rhombohedral CsGeBr3 (space group R3m) | HSE06 | calculated smallest direct gap 1.53 eV
antiperovskite Ca₃NSb | PBEsol | c44 52.24 GPa | ν (Hill average) 0.168 | speed of sound (longitudinal, polycrystalline) 5.903 km s⁻¹ | aggregate shear-wave velocity VS 3.728 km s⁻¹ | Debye temperature from elastic wave velocities 434.1 K
IrCa₂H₅ (space group I4mm, #107) | r2SCAN | atomic volume 12 Å3/atom
Sn₂CdMgP₄ (space group I4̄, #82) | r2SCAN | calculated Kane energy at the minimum direct band gap 3.59 eV | calculated offset of the absorption edge above Eg 0.10 eV
InAlN2 (space group R3m) | PBEsol | lowest zone-center optical phonon frequency (negative if imaginary) 138.6 cm^-1 | mean κ_lat (T = 300 K) 81.09 W m⁻¹ K⁻¹ | lattice thermal conductivity perpendicular to the c axis at room temperature 90.41 W m⁻¹ K⁻¹ | lattice thermal conductivity κL along c at room temperature 62.46 W m⁻¹ K⁻¹ | direction-averaged lattice contribution to the thermal conductivity at room temperature with every element isotopically pure 81.96 W m⁻¹ K⁻¹
(211) ZnAu₂Hf surface (space group Fm3̄m, #225) | r2SCAN+rVV10 | E_vac − EF 4.3 eV
Ni2Ga3 (space group P-3m1), +1% biaxial strain in the (0001) plane | LDA+SOC | near-Fermi-level density of states (DOS, window half-width ≈ 0.2 eV) 0.285 states/eV per atom
CoOs2Ir5 (space group P4/nmm) | r2SCAN | volumetric mass density 21.00 g cm⁻³ | cohesive energy (E_coh) 7.04 eV atom⁻¹ | DOS at EF 0.80 per eV per atom
Hf₅Lu₂O₁₃ (space group C2, #5) | HSE06 | calculated VBM–CBM gap 5.7 eV
magnesium cyanamide (space group R3̄m, #166) | PBE | volumetric mass density 2.38 g cm⁻³ | energy relative to competing phases -260 meV atom⁻¹ | cohesive energy (E_coh) 5.58 eV atom⁻¹
germanium, at 4.5 GPa | PET-OMAD-S (machine-learned potential) (remark: without LO-TO splitting) | top zone-centre optical mode 304 cm^-1 [lab value: Ge (diamond, Fd-3m) at ambient pressure: highest zone-centre phonon 300.6 cm⁻¹ (Raman)]
Y3GaN4 (space group P3m1), at 4 GPa | PBE (remark: doubtful) | orientationally averaged electronic relative permittivity εr,∞ 7.217 | n_avg (long-wavelength limit, mean over directions) 2.687
defect chalcopyrite zinc indium telluride | HSE06 | formation energy from the elements -0.5 eV atom⁻¹
half-Heusler CoTiAs | PBEsol | εs 29
CoCrO2(OH)2 (space group Pmc21) | r2SCAN+U+rVV10 | net spin moment 0.0 μB per atom
V₂O₃F (space group Imma, #74) | r2SCAN+U | calculated VBM–CBM gap 0.4 eV
AgLaSb₂ (space group P4/nmm, #129), at 4 GPa | PET-OMAD-S (machine-learned potential) | c44 37.39 GPa | ν (Hill average) 0.304 | speed of sound (longitudinal, polycrystalline) 3.920 km s⁻¹ | aggregate shear-wave velocity VS 2.082 km s⁻¹ | Debye temperature from elastic wave velocities 239.8 K [lab value: AgLaSb2 (layered tetragonal Sb-square-net structure, P4/nmm) at ambient pressure: Debye temperature 260 K (single crystal, calorimetric, relaxation calorimetry)]
CuRhSe2 (space group P-3m1) | HSE06 | calculated VBM–CBM gap 0.1 eV
PaAcBa₂O₆ (space group R3̄, #148) | r2SCAN+rVV10 | calculated VBM–CBM gap 3.7 eV
Mo₂TiNb (space group Cmmm, #65) | PET-OMAD-S (machine-learned potential) | atomic volume 16 Å3/atom
lonsdaleite silicon, +3% biaxial strain in the (0001) plane | spline MEAM (force field) | total energy per atom referenced to zero strain 25.37 meV atom⁻¹ | mean in-plane stress σ∥ (positive = tensile) 6.627 GPa
cubic perovskite sodium tantalate, +3% uniaxial strain along [001] | GW (G₀W₀@PBE) | calculated minimum direct band gap 4.112 eV [lab value: unstrained NaTaO3 (orthorhombic, Pnma): band gap 4.1 eV (direct)]
NaCl-type sodium bromide | WC | atomic volume 26 Å3/atom [lab value: volume 26.64 Å³/atom (diffraction)]
Nb₃W (space group P4/mmm, #123) | r2SCAN | lowest zone-center optical phonon frequency (negative if imaginary) 107.6 cm^-1
zinc-blende GaP (space group F-43m), -2.4% biaxial strain in the (001) plane | PBEsol | bulk elastic modulus 96 GPa [lab value: unstrained GaP (F-43m): bulk modulus 89.3 GPa]
PtTeSe (space group P3m1, #156) | phonons alone in PBEsol, at 300 K | electron λ_mfp(300 K) 10.5 nm
zabuyelite (Li2CO3) (space group C2/c) | r2SCAN | upper limit of the electrochemical stability window vs. Li 4.02 V | reduction limit V_red (vs. Li) 1.42 V | theoretical Li capacity of the first oxidation plateau 725 mAh/g | first-step Li uptake capacity 1451 mAh/g
Zn₂SrF₂ (space group P3̄m1, #164) | r2SCAN | formation energy from the elements -2.2 eV atom⁻¹
Bi2In2Te3Se2 (space group R-3m) | optB86b-vdW | net spin moment 0.0 μB per atom
NiIrCoRuSi₈ (space group Pmm2, #25) | PBEsol | volumetric mass density 6.362 g cm⁻³ | average nearest-neighbor distance ⟨dNN⟩ 2.335 Å | a 3.833 Å | lattice constant b 5.591 Å | lattice parameter c 7.741 Å | average distance from Co to its 8 nearest neighbors 2.311 Å
PtRbCs (space group Pnma, #62) | PBE | atomic volume 40 Å3/atom
FeCaB (space group P4/nmm, #129) | PBEsol+DMFT at 600 K with a fixed double counting | relative DMFT spectral weight of the magnetic ions at the poorer gap edge (taken as 0 for no gap or a gap set by a wide band) 0.0 %